Simulation summary

crystal  space group  case  method  remark  result  measured
Pb2SeO4F2  C2/c  P substituting for O (site 1 of 2), 1 in 16  HSE06  -  calculated widest gap near the Fermi level 1.985 eV; calculated gap between filled and empty levels 1.985 eV; net spin moment of the cell 1 μB; largest spin moment on one atom 0.459 μB  -
Y3Fe5O12  Ia-3d  -  rVV10  -  volume 12.0 Å³ per atom  volume 11.84 Å³/atom (diffraction)
4H-SiC  P63mc  Cl on C's site next to Ga on Si's site  r2SCAN  -  lowest energy found relative to the nearest pair (charge +2, 3.61 Å apart) 0.88 eV  -
CaYAu5Ga2  P4/mmm  -  r2SCAN  -  plasma frequency 5.38 eV; rms Fermi velocity 7.56 ×10⁵ m/s; resistivity times mean free path 13.7 ×10⁻¹⁶ Ω m²; lowest plasma frequency 5.03 eV; highest plasma frequency 5.54 eV; resistivity times mean free path along best axis 13.0 ×10⁻¹⁶ Ω m²  -
LaAuZn2Sn  I4mm  at the lattice parameters of SrAuZn2Sn  PBEsol  -  resistivity from phonons at 300 K (in the basal plane) 30.62 μΩ cm; resistivity from phonons at 300 K (along c) 35.80 μΩ cm; electron-phonon coupling constant λ 0.610; electrons' mean free path at 300 K 5.440 nm  -
SrAmHfTiO6  F-43m  -  r2SCAN+U  -  mean Bader charge (Sr) 1.63 e; mean Bader charge (Am) 1.68 e; mean Bader charge (Hf) 2.64 e; mean Bader charge (Ti) 2.36 e; mean Bader charge (O) -1.39 e  -
PbZnIn2O6  R3  -  r2SCAN  -  energy above hull 33 meV/atom; cohesive energy 4.12 eV/atom; density 7.91 g/cm³; formation energy with spin-orbit coupling -1.484 eV/atom  -
baddeleyite (zirconium(IV) oxide)  -  Ga on the Zr site next to Ti on the Zr site  HSE06  a level of Ga_Zr–Ti_Zr may be missing  binding energy (positive if they attract) (Fermi level at mid-gap) 0.14 eV; binding energy (positive if they attract) (between neutral defects) 0.18 eV  -
NaPdH2F8  P-1  -  HSE06  -  calculated least direct gap 1.68 eV  -
CoC2N2S2  C2/m  external pressure of 2 GPa  r2SCAN+rVV10  doubtful  lattice constant c 5.779 Å  CoC2N2S2 (C2/m): a = 10.612, b = 3.709, c = 6.14 Å (1.5 K, neutron powder diffraction, on the paper's own axes)
Mg3Zr2Ti2  Cmmm  -  r2SCAN  -  colour CIELAB (L*) 87; colour CIELAB (a*) -1; colour CIELAB (b*) 0.00; colour CIELAB (C*) 1  -
AgZnFeF6  P-31c  -  r2SCAN+U  -  bulk modulus 54 GPa  -
NaTlWCl6  P-31c  -  r2SCAN+U+rVV10 shifted to the HSE06 gap  -  refractive index at long wavelengths 1.94; electronic permittivity 3.75; refractive index at 589 nm 2.03; birefringence at long wavelengths 0.001; birefringence at 589 nm 0.053; onset of direct absorption at 1 per μm 1.54 eV  -
C7H8MnO7  P3221  -  r2SCAN + spin-orbit coupling  -  magnetic anisotropy constant -0.035 MJ/m³; magnetic anisotropy energy -0.055 meV per magnetic atom  -
ZnBe2Si3N6  Cm  -  r2SCAN  -  formation energy -1.20 eV per atom  -
C12H10CuN6S2  C2/c  -  r2SCAN+rVV10 shifted to the HSE06 gap  -  calculated onset above band gap 0.01 eV; onset of direct absorption at 10 per μm 3.37 eV; direct absorption at 589 nm 0.00 per μm; efficiency of an ideal solar cell 0.5 μm thick by direct absorption 13.0 %  -
SrAgO2  P4/mmm  N on the O site, on 1 of 16 sublattice sites  optB88-vdW  -  density of states within about 0.4 eV of the Fermi level 0.301 states/eV per atom  -
Sc2FeSi2  C2/m  -  r2SCAN  -  states at the Fermi level per eV per atom of its element (Sc 3d) 0.51; states at the Fermi level per eV per atom of its element (Fe 3d) 0.55; states at the Fermi level per eV per atom of its element (Si 3p) 0.11  -
NdCrO3  Pnma  -  r2SCAN+U  -  elongation of the equilibrium shape 1.03; flatness of the equilibrium shape 1.03; share of the equilibrium shape on its main form of face 68 %; mean surface energy of the equilibrium shape 1.66 J/m²; formation energy of a 5 nm particle -3.001 eV per atom; sphericity of the equilibrium shape 0.921  -
Zr4NiCu  I422  -  r2SCAN  -  permittivity at 633 nm (ε1) -11; permittivity at 633 nm (ε2) 18  -
Yb2Pd2In  P4/mbm  -  r2SCAN  -  mean Bader basin volume (Yb) 16.3 Å³; mean Bader basin volume (Pd) 24.7 Å³; mean Bader basin volume (In) 26.9 Å³  -
Nb6InSi  F4132  -  linear response in PBEsol  -  electron-phonon coupling λ 1.71  -
Ac2PaSnN5  Cmc21  -  r2SCAN  -  nearest neighbours (Sn–N) 2.07 Å; nearest neighbours (Pa–N) 2.29 Å; nearest neighbours (Ac–N) 2.63 Å  -
beta-SrCN2  R-3m  interstitial Cu  HSE06  -  transition level above valence band (+1/-1) 3.52 eV; transition level below conduction band (+1/-1) 0.86 eV  -
YAl3C3  P63/mmc  holes  HSE06 + spin-orbit coupling  -  Seebeck coefficient at 300 K (doping 1e+18 per cm³) 405 μV/K; Seebeck coefficient at 300 K (doping 1e+19 per cm³) 214 μV/K; Seebeck coefficient at 300 K (doping 1e+20 per cm³) 70 μV/K  -
C11H16O2  P21  -  r2SCAN+rVV10  -  electron density of states mass 7.8 m_e; effective density of conduction states at 300 K 5.5e+20 per cm³; distance to the next conduction band 0.15 eV; hole mass 19 m_e; hole density of states mass 15 m_e; effective density of valence states at 300 K 1.5e+21 per cm³  -
Mo2O3 (dimolybdenum trioxide)  Pbcn  -  r2SCAN+DMFT at 600 K, paramagnetic  -  largest instantaneous local moment along one axis by DMFT 1.61 μB; paramagnet's largest lasting local moment along one axis by DMFT 0.05 μB; paramagnet's gap by DMFT 0.0 eV  -
Ba8MnNb7O28  Cm  -  r2SCAN  the magnetic order is undecided  net magnetic moment 0.05 μB per atom  -
La2Ag6Zn3  P-62m  -  r2SCAN  -  resistivity times mean free path along worst axis 24.9 ×10⁻¹⁶ Ω m²  -
MgZn2S3  Cmc21  -  HSE06  -  calculated band gap 3.78 eV  -
Pd4SnBi  F-43m  -  HISS  -  lowest optical phonon at the zone centre (negative if imaginary) -97.37 cm⁻¹  -
C-type Dy2O3 (110) with a trigonal HfS2 (0001) overlayer  -  -  r2SCAN+rVV10 with HSE06 band edges  4f levels left out  valence offset (film less substrate) -0.110 eV; conduction offset (film less substrate) -3.76 eV  -